With r²SCAN, we obtain for CaF2-type Ga2Pt a vibrational Helmholtz free energy at 50 K of 23 meV atom⁻¹, a vibrational Helmholtz free energy at 100 K of 18 meV atom⁻¹, a vibrational Helmholtz free energy at 200 K of -6 meV atom⁻¹, a vibrational Helmholtz free energy at 298 K of -42 meV atom⁻¹, a vibrational Helmholtz free energy at 600 K of -196 meV atom⁻¹ and a vibrational Helmholtz free energy at 1000 K of -459 meV atom⁻¹.
With r²SCAN, we obtain for TiHfC in C2/m a C_abs/V of a small sphere in water (400–700 nm) of 18 μm²/μm³ and a C_abs/V of a small sphere in water (700–1350 nm) of 6.7 μm²/μm³.
With r²SCAN, we obtain for the neutral sulfur vacancy in Zn4P6N12S in I-43m (S-rich limit) a defect formation enthalpy ΔH_f of 5.01 eV.
Calculations on In2GaP3 in R3 with HSE06 yield a lowest optical-branch frequency at the BZ center (negative for an imaginary mode) of 61.74 cm-1.
Calculations on CsTmSiS4 in P212121 with r²SCAN and r²SCAN+rVV10 (remark: signs depend on the cell's orientation) yield an ionic Pockels coefficient r52 of 0.55 pm/V, an ionic Pockels coefficient r63 of 0.17 pm/V and an ionic Pockels coefficient r41 of 0.05 pm/V.
With r²SCAN, we obtain for Ir7Sc4Si6 in Im-3m a compression modulus of 204 GPa.
Calculations on vanadium dioxide(B) in C2/m with r²SCAN+U yield a shear elastic modulus of 62.8 GPa, a tensile modulus of 169 GPa, a Poisson's ratio of 0.34, a crystallographic density D_x of 4.03 g/cm³, a bulk modulus under hydrostatic loading of 175 GPa and a universal anisotropy index A^U of 0.47. When it is measured, the density is 4.05 g/cm³ (VO2(B)). When VO2 (C2/m) is measured, the bulk modulus is 129.1 GPa (nanostructure, X-ray diffraction in a diamond anvil cell).
Calculations on the (101) surface of Rh2TiAl in I4/mmm (ending in Ti over Rh and, on the other side, ending in Rh over Al) with r²SCAN yield an average surface energy of 2.42 J/m^2 and a mean tensile surface stress τ (in-plane average) of 2.4 N/m.
With r²SCAN, we obtain for Sc6As2PSe3 in C2/m a R(450 nm) of 33 %, a R(550 nm) of 28 %, a R(633 nm) of 25 % and a R(650 nm) of 25 %.
Calculations on C11H17NO4 in Cc with r²SCAN+rVV10 yield a hole effective mass perpendicular to the bc plane of 3.1 m₀, a m_h* along c of 19 m₀ and a hole eff. mass (b direction) of 42 m₀.
Calculations on the (0 0 1) face of Ga6S7 in P21/m with r²SCAN+rVV10 yield a surface energy of 0.24 J/m^2.
With r²SCAN, we obtain for ScRhGa2 in Cmcm an elastic stiffness constant C44 of 57.9 GPa, an elastic stiffness constant C55 of 72.4 GPa and an elastic stiffness constant C66 of 4.3 GPa.
With r²SCAN+rVV10, we obtain for the (1 2 1) face of ScYSe3 in Pnma a surface IP of 5.94 eV.
Calculations on ordered Mg0.8Zn0.2Se in R3m with HSE06 yield a calculated E_g^dir of 3.05 eV, a calculated SOC-corrected band gap of 2.92 eV and a calculated direct band gap with SOC of 2.92 eV.
With r²SCAN, we obtain for Al3AuTi2 in R-3m (remark: metallic, and in good metals electrons carry most of the heat) a Pugh's ratio B/G of 1.52, a longitudinal speed of sound of 6.11 km s⁻¹, a transverse elastic wave velocity v_t of 3.62 km s⁻¹, an average sound velocity of 4.00 km s⁻¹, a Debye temp. of 472 K and an amorphous limit of the lattice thermal conductivity of 1.2 W m-1 K-1.
With r²SCAN+rVV10, we obtain for Ca(HSeO4)2·H2O in P21/c a mean atomic volume of 10.8 Å^3/atom.
Calculations on SnCrCuS4 in Imma with r²SCAN yield a shear elastic modulus of 45.5 GPa, a tensile modulus of 116 GPa, a Poisson's ratio of 0.28, a crystallographic density D_x of 4.55 g/cm³, a bulk modulus under hydrostatic loading of 87.8 GPa and a universal anisotropy index A^U of 0.27. When SnCrCuS4 (spinel, Fd-3m) is measured, the density is 4.587 g/cm³ (X-ray density).
Calculations on Al2PtPdSr in P4/nmm with r²SCAN yield a distance between the nearest palladium and aluminum atoms of 2.52 Å, a distance between the nearest platinum and aluminum atoms of 2.54 Å and a distance between the nearest strontium and palladium atoms of 3.32 Å.
With HSE06, we obtain for half-Heusler CuMgSb in F-43m a formation energy of -0.37 eV per atom.
Calculations on Zn2CuNi in Pmmn with r²SCAN yield a Ni 3d PDOS at E_F (states/eV/Ni atom) of 0.56, a Cu 3d PDOS at E_F (states/eV/Cu atom) of 0.099 and a Zn 3d PDOS at E_F (states/eV/Zn atom) of 0.008.
With r²SCAN, we obtain for ZnPbBP2O9 in P-1 a distance between the nearest boron and oxygen atoms of 1.45 Å, a distance between the nearest phosphorus and oxygen atoms of 1.52 Å, a distance between the nearest zinc and oxygen atoms of 2.00 Å and a distance between the nearest lead and oxygen atoms of 2.52 Å.
With r²SCAN+rVV10, we obtain for boron subphosphide in Cmce a crystallographic density D_x of 2.49 g/cm³ and a cohesive energy of 6.23 eV per atom. Experiment gives B6P (rhombohedral, R-3m) a density of 2.6 g/cm³.
With r²SCAN, we obtain for AlRhRuHf in F-43m (remark: without LO-TO splitting) a top zone-centre optical mode of 285 cm-1.
With HSE06+SOC, we obtain for electrons in CaP2 in P21/c a Seebeck coefficient S at T = 900 K and doping concentration 1e+18 cm⁻³ of -712 uV/K, a Seebeck coefficient S at T = 900 K and doping concentration 1e+19 cm⁻³ of -515 uV/K, a Seebeck coefficient S at T = 900 K and doping concentration 1e+20 cm⁻³ of -320 uV/K and a Seebeck coefficient S at T = 900 K and doping concentration 1e+21 cm⁻³ of -145 uV/K.
With r²SCAN, we obtain for ZnIrMg in Imma an elastic stiffness constant C44 of 89.6 GPa, an elastic stiffness constant C55 of 80.4 GPa and an elastic stiffness constant C66 of 50.9 GPa.
Calculations on AmKFr2Cl6 in Fm-3m with r²SCAN+rVV10 yield a depth of the other spin channel's band edge below the valence band maximum of 1.80 eV and a spin splitting between the conduction band edges of 2.56 eV.
With r²SCAN+rVV10, we obtain for Ca3In2As4 in Pnnm a crystallographic density D_x of 4.70 g/cm³, a formation energy with respect to competing phases of -16 meV atom⁻¹ and a cohesive energy of 3.73 eV per atom. When Ca3In2As4 (orthorhombic) is measured, the density is 4.69 g/cm³ (calculated from X-ray cell).
With r²SCAN, we obtain for AgSr2O2Cl in R-3m a distance between the nearest silver and oxygen atoms of 2.04 Å, a distance between the nearest strontium and oxygen atoms of 2.40 Å and a distance between the nearest strontium and chlorine atoms of 3.14 Å.
With r²SCAN, we obtain for Cu4Mg2Y in I4/mmm a N(E_F) of 0.52 per eV per atom.
With r²SCAN+rVV10, we obtain for ErPbCsBr6 in P312 a mean atomic volume of 41.2 Å^3/atom.
With r²SCAN+D3(BJ), we obtain for an ultrathin sheet of ordered HfSe0.5Te1.5 in Pm (2 ML) a cleavage energy E_cl of 0.35 J/m^2.
With r²SCAN+rVV10, we obtain for U2LaNa3Se6 in C2/m a N_v at room temperature of 5.3e+20 cm^-3, an energy offset ΔE to the next same-spin valence band of 0.00 eV and an absolute VBM↑–VBM↓ separation of 2.23 eV.